Calculated properties

## rhombohedral GaNpCl<sub>4</sub> in R-3m
r²SCAN+rVV10 results
Np magnetic moment: 3.69 μ_B

## monoclinic C<sub>8</sub>H<sub>8</sub>Cl<sub>2</sub>CoN<sub>2</sub>S<sub>2</sub> in C2/c
r²SCAN+rVV10 results
Co magnetic moment: 2.38 μ_B
S magnetic moment: 0.03 μ_B
Cl magnetic moment: 0.08 μ_B

## orthorhombic Ni<sub>2</sub>Ir in Immm
DFT-r2SCAN results
Ni magnetic moment: 0.86 μ_B
Ir magnetic moment: 0.82 μ_B

## orthorhombic VNi<sub>3</sub>Pd<sub>2</sub> in Cmmm
DFT-r2SCAN results
V magnetic moment: 0.30 μ_B

## cubic ScMnCu<sub>4</sub> in F-43m
DFT-r2SCAN results
Mn magnetic moment: 4.21 μ_B
Cu magnetic moment: 0.06 μ_B

## Sc2Co5SiB2 in P4/mbm
DFT-r2SCAN results
Sc magnetic moment: -0.14 μ_B
B magnetic moment: -0.03 μ_B

## orthorhombic NbV<sub>5</sub>Ru<sub>6</sub> in Cmmm
DFT-r2SCAN results
Nb magnetic moment: 0.15 μ_B

## monoclinic Li<sub>3</sub>ScU<sub>2</sub>S<sub>6</sub> in C2/m
DFT-r2SCAN results
Sc magnetic moment: 0.15 μ_B
U magnetic moment: 2.46 μ_B

## triclinic Ba<sub>2</sub>Cu<sub>2</sub>F<sub>7</sub> in P-1
DFT-r2SCAN results
Cu magnetic moment: 0.42 μ_B

## cubic ScRu<sub>2</sub>In in Fm-3m
DFT-r2SCAN results
Ru magnetic moment: 0.19 μ_B

## tetragonal Cs<sub>2</sub>BaNpF<sub>8</sub> in I-4m2
DFT-r2SCAN results
Np magnetic moment: 2.66 μ_B

## trigonal RbFe(SeO<sub>4</sub>)<sub>2</sub> in P321
r²SCAN+U results
Fe magnetic moment: 4.06 μ_B

## orthorhombic CaCuF<sub>4</sub> in Pnc2
r²SCAN+U results
Cu magnetic moment: 0.81 μ_B

## orthorhombic EuAg<sub>2</sub>SiS<sub>4</sub> in I222
DFT-r2SCAN results
Eu magnetic moment: 6.90 μ_B

## EuMg5Bi2Sb2 in P-3m1
r²SCAN+rVV10 results
Eu magnetic moment: 6.91 μ_B

## orthorhombic V<sub>5</sub>WAl<sub>2</sub> in Pbam
DFT-r2SCAN results
W magnetic moment: -0.06 μ_B

## Sr3PuN4 in Fmm2
DFT-r2SCAN results
Pu magnetic moment: 2.10 μ_B

## cubic Mn<sub>3</sub>IrSi in P2<sub>1</sub>3
DFT-r2SCAN results
Ir magnetic moment: 0.06 μ_B
Si magnetic moment: -0.05 μ_B

## tetragonal CaScAs in I4/mmm
DFT-r2SCAN results
Sc magnetic moment: 0.45 μ_B

## Mg2MnNi3 in P63/mmc
DFT-r2SCAN results
Mg magnetic moment: -0.07 μ_B
Mn magnetic moment: 3.44 μ_B
Ni magnetic moment: 0.28 μ_B

## Tl2WF7 in Cc
r²SCAN+U results
W magnetic moment: 0.47 μ_B

## tetragonal RhPd<sub>4</sub>Pt<sub>4</sub> in I4/mmm
DFT-r2SCAN results
Rh magnetic moment: 1.09 μ_B
Pd magnetic moment: 0.46 μ_B
Pt magnetic moment: 0.47 μ_B

## cubic MnFeCoAl in F-43m
DFT-r2SCAN results
Mn magnetic moment: 3.19 μ_B
Fe magnetic moment: -1.58 μ_B
Co magnetic moment: 1.43 μ_B
lab value: MnFeCoAl (alloy, F-43m): ordered moment = 0.77 μB (for Co, 295 K, XMCD sum rules)

## HfNb2Mn3 in P4/mmm
DFT-r2SCAN results
Hf magnetic moment: -0.06 μ_B
Nb magnetic moment: -0.12 μ_B

## orthorhombic MoCoSi in Pnma
DFT-r2SCAN results
Mo magnetic moment: 0.26 μ_B
Co magnetic moment: 0.66 μ_B

## tetragonal CaFeSi<sub>4</sub>O<sub>10</sub> in P4/ncc
r²SCAN+U results
Fe magnetic moment: 3.45 μ_B

## orthorhombic KBeCrTe<sub>3</sub> in Cmcm
r²SCAN+rVV10 results
Cr magnetic moment: 3.24 μ_B

## AuTa2F12 in P-1
r²SCAN+rVV10 results
Au magnetic moment: 0.62 μ_B

## cubic AgCoCr<sub>4</sub>Se<sub>8</sub> in F-43m
DFT-r2SCAN results
Ag magnetic moment: -0.04 μ_B
Co magnetic moment: -2.34 μ_B
Cr magnetic moment: 2.87 μ_B

## AgMnF5 in C2/c
r²SCAN+U results
Ag magnetic moment: -0.30 μ_B
Mn magnetic moment: 2.92 μ_B

## monoclinic Cu<sub>2</sub>Cr<sub>2</sub>O<sub>7</sub> in C2/c
r²SCAN+U results
Cu magnetic moment: 0.61 μ_B
Cr magnetic moment: -0.69 μ_B

## RaY2Mn2O7 in I4/mmm
r²SCAN+U results
Mn magnetic moment: 3.48 μ_B